[r2SCAN+U] NaNpCl5 (#15): calculated lowest direct bandgap = 2.08 eV, calculated band gap with SOC = 2.02 eV
[DFT-HSE06] KNaPtH6 (#149): calculated lowest direct bandgap = 5.32 eV, calculated band gap with SOC = 4.74 eV, calculated SOC-corrected minimum direct gap = 5.28 eV
[HSE06+D3] ordered Hf0.25Ti0.75O2 (#115): calculated lowest direct bandgap = 3.82 eV, ρ = 5.30 g cm⁻³, energy above the convex hull of competing phases = 37 meV/atom
[DFT-HSE06] Na2Ba2BiSb (#187): calculated lowest direct bandgap = 1.09 eV, calculated band gap with SOC = 0.35 eV, calculated SOC-corrected minimum direct gap = 0.77 eV
[DFT-HSE06] Y6TaO12 (#148): calculated lowest direct bandgap = 1.73 eV, calculated band gap with SOC = 1.70 eV
[DFT-HSE06] cesium sodium bismuth chloride (#225): calculated lowest direct bandgap = 4.87 eV
[r2SCAN+rVV10] SrHgSiS4 (#40): calculated lowest direct bandgap = 2.65 eV, calculated band gap with SOC = 2.25 eV
[DFT-HSE06] ordered CuGaSe0.5S1.5 (#5): calculated lowest direct bandgap = 1.94 eV, calculated band gap with SOC = 1.93 eV, ρ = 4.65 g cm⁻³, energy above the convex hull of competing phases = 5 meV/atom [experiment: CuGaSe0.5S1.5 (alloy, I-42d): band gap 2.29 eV (experimental value quoted from Samanta), optical gap 2.14 eV (temperature not clearly stated, probably 77 K, absorption)]
[DFT-HSE06] (NH4)2MoF6 (#164): calculated lowest direct bandgap = 2.20 eV
[DFT-HSE06] Ra2AmS6 (P42/nmc): calculated lowest direct bandgap = 0.90 eV
[DFT-r2SCAN] SrTiN2 (#129): calculated lowest direct bandgap = 1.18 eV [experiment: band gap 1.63 eV (polycrystal, optical absorption edge)]
[r2SCAN+rVV10] ScC6N9 (#155), spin-paired calculation: calculated lowest direct bandgap = 3.70 eV